Calculations on Pb3ZnSi5O14 in No. 150 with a hybrid's calculation of manganese's light (HSE06 ΔSCF on r2SCAN+U's structure, scaled to measurement) yield a Mn²⁺ photoluminescence (PL) energy of 1.67 eV.
With r2SCAN, we obtain for aluminum-doped GeO2 with a dopant concentration of 10^18.3 cm⁻³, grown at 700 °C with anion share 0.9 and a hydrogen partial pressure of 10^−0.5 bar (remark: hydrogen from H2 or its compound with the anion, whichever gives it the lower chemical potential) an EF(300 K) of 0.105 eV, an acceptor ionization energy of 0.112 eV, a log10 of the solid solubility limit in atoms/cm³ of 19.69 and a dopant supersaturation of -0.488 eV.
Calculations on Sr2FeO3Br in P4/nmm with r2SCAN+rVV10 yield a largest atomic magnetic moment of 3.62 μ_B, a μ0M of 0.00 T and a magnetic energy difference ΔE = E_other − EFM (lowest-energy other order) of -248 meV per magnetic atom.
Calculations on kotulskite (PdTe) in P63/mmc with DFT (PBEsol) yield a D(E) averaged from about 0.2 eV below to about 0.2 eV above EF of 0.499 states/eV per atom, an average electron speed at the Fermi level of 5.885 10⁵ m/s, a polycrystalline shear modulus in the Voigt-Reuss-Hill approximation of 23.76 GPa, an E_VRH of 66.75 GPa, a C11 of 152.5 GPa and a C12 of 114.9 GPa.
With r2SCAN+rVV10, we obtain for Ga2S3 in C2 a formation energy per atom of -0.76 eV per atom. In the lab, Ga2S3 (Cc) shows a formation enthalpy of -122.8 kcal/mol, or -1.065 eV/atom (298 K).
With r2SCAN meta-GGA, we obtain for UWB2 in No. 62 a theoretical density of 14.17 g/cm3, a formation energy with respect to competing phases of 106 meV per atom, a cohesive energy of 6.80 eV per atom and a DOS at EF of 0.69 per eV per atom.
With r2SCAN meta-GGA, we obtain for ThCr2Si2-type LaPd2As2 a volume of 19.6 Å^3/atom.
With r2SCAN meta-GGA, we obtain for Ta2Ni2Ru in No. 139 a shear modulus of 82 GPa and a Young's modulus of 222 GPa.
Calculations on BaSr3 in Fm-3m with PET-OMAD-S (machine-learned potential) yield a volume of 52.9 Å^3/atom.
With HSE06, on the structure from r2SCAN, of the electrons alone, at long wavelengths, we obtain for NaB2AsO6 in No. 43 a Δn (HSE06) of 0.033 and a refractive index from the HSE06 hybrid functional of 1.645.
With r2SCAN meta-GGA, we obtain for LaTe2 (lanthanum ditelluride) in No. 129 a volume of 32.3 Å^3/atom. In the lab, LaTe2 (P4/nmm) shows a volume of 31.74 Å³/atom (diffraction).
Calculations on TaGa3 in No. 139 (-1.2% biaxial strain in the (001) plane) with r2SCAN meta-GGA (remark: doubtful) yield a ħω_p (directional average) of 2.546 eV, a direction-averaged resistivity scaling figure of merit (ρ0λ) of 41.48 10⁻¹⁶ Ω m² and a ρ0 × λ (∥ c) of 33.02 10⁻¹⁶ Ω m².
Calculations on GaN (gallium nitride) (+1.5% biaxial strain in the (0001) plane) with Stillinger-Weber (force field) yield a volume of 11.7 Å^3/atom. In experiments on unstrained GaN (P63mc), the volume is 11.52 Å³/atom (diffraction).
With GW (G0W0@PBE), we obtain for rock-salt strontium sulfide in No. 225 (-1.5% biaxial strain in the (001) plane) a calculated smallest valence-to-conduction band gap at the same k-point of 4.302 eV. Experimentally, unstrained SrS (NaCl structure, Fm-3m) has a smallest direct gap of 4.83 eV (2 K, at X).
With r2SCAN+rVV10, we obtain for RbBiS2 in R-3m a calculated bandgap energy of 1.69 eV. In experiments on it, the band gap is 1.36 eV (300 K, thermal gap).
Calculations on SrMnSbF in No. 129 with r2SCAN meta-GGA yield a DOS effective mass of electrons mde of 3.64 m0, a smallest principal value of the conduction-band effective mass tensor of 1.62 m0, an electron effective mass in the heaviest direction of 6.82 m0, an interband spacing to the next-higher band at the electron band edge of 0.00 eV, a m*_DOS,h of 3.73 m0 and a hole effective mass in the lightest direction of 0.38 m0.
Calculations on Nb2BeB2 in No. 63 with r2SCAN meta-GGA yield a calculated bandgap energy of 0.00 eV.
With r2SCAN meta-GGA, we obtain for B2 VRu (+1.8% shear strain between [001] and [110]) a D(E) averaged from about 0.2 eV below to about 0.2 eV above EF of 1.490 states/eV per atom, an average electron speed at the Fermi level of 3.225 10⁵ m/s, a ħω_p (directional average) of 5.985 eV, a direction-averaged resistivity scaling figure of merit (ρ0λ) of 5.150 10⁻¹⁶ Ω m², a strain energy of 1.594 meV per atom and a τ of 2.019 GPa.
Calculations on SiF3 in No. 14 with r2SCAN+rVV10 yield a theoretical density of 2.54 g/cm3, a formation energy with respect to competing phases of 64 meV per atom and a cohesive energy of 4.99 eV per atom.
Calculations on Si substituting for As in CuAsN2 in I-42d (1 in 8) with DFT-LDA yield a lattice parameter a of 4.503 Å, a c of 8.415 Å, a mean distance between the dopant and its 4 nearest neighbours of 1.744 Å and a relative change in volume per atom of -1.409 %.
With PET-OMat-S (machine-learned potential), we obtain for Cr3MnGaSn in P4mm a softest optical mode frequency at q = 0 (negative if unstable) of 99.86 1/cm.
With DFT (PBE), we obtain for CsFe2O3(OH) in P21 a theoretical density of 3.54 g/cm3 and a cohesive energy of 4.32 eV per atom.
With r2SCAN meta-GGA, we obtain for Os2TiGa in Fm-3m a calculated bandgap energy of 0.00 eV.
Calculations on BeCrF3 in Pm-3m with r2SCAN meta-GGA yield a theoretical density of 4.21 g/cm3, a cohesive energy of 4.27 eV per atom and a DOS at EF of 0.076 per eV per atom.